DFT results

crystal; space group; system; functional; result; measured
Mn2Ni4InSn; R-3m; -; r2SCAN meta-GGA; "mass per unit volume 8.79 g cm⁻³; energy relative to the most stable decomposition products 28 meV/atom; E_coh 4.07 eV per atom; density of states at the Fermi level 0.57 per eV per atom"; -
CrAsO4; Cmmm; -; HSE06 hybrid DFT; calculated bandgap energy 3.06 eV; -
CsSbF6; F-43m; -; PBE0; volume per atom 26.3 Å3/atom; CsSbF6 (R-3): volume 18.62 Å³/atom (diffraction)
InTcO4; I4_1/a; -; r2SCAN meta-GGA; "mass per unit volume 4.71 g cm⁻³; energy relative to the most stable decomposition products 290 meV/atom; E_coh 4.73 eV per atom"; -
Ca2PtAuAs2; P-6m2; -; r²SCAN+rVV10; "mass per unit volume 7.94 g cm⁻³; energy relative to the most stable decomposition products 16 meV/atom; E_coh 4.46 eV per atom; density of states at the Fermi level 0.30 per eV per atom"; -
Si2N2O; Cmc2_1; -; PET-OMAD-S (machine-learned potential); "isotropic shear modulus μ (Hill approximation) 97.02 GPa; isotropic Young's modulus in the Voigt–Reuss–Hill (VRH) scheme 232.1 GPa; Hill-averaged Poisson ratio 0.196; longitudinal wave speed c_L in a polycrystal 9.620 km s⁻¹; transverse elastic wave velocity in the polycrystal 5.913 km s⁻¹; Debye temperature from elastic wave velocities 848.8 K"; shear modulus 100 GPa (ceramic, extrapolated to zero porosity, MgO additive, ultrasonic phase comparison), Young's modulus 216.5 GPa (polycrystal, 100% dense, ultrasonic pulse-echo overlap and resonance), Poisson's ratio 0.2 (ceramic, hot-pressed)
K3I3F10; Cmmm; -; DFT (PBE); "mass per unit volume 2.44 g cm⁻³; energy relative to the most stable decomposition products 29 meV/atom; E_coh 3.04 eV per atom"; -
B1 PbS; -; under biaxial strain of +3% in the (001) plane; DFT (PBEsol); calculated bandgap energy 0.35 eV; unstrained PbS (cubic, Fm-3m): band gap 0.41 eV (298 K)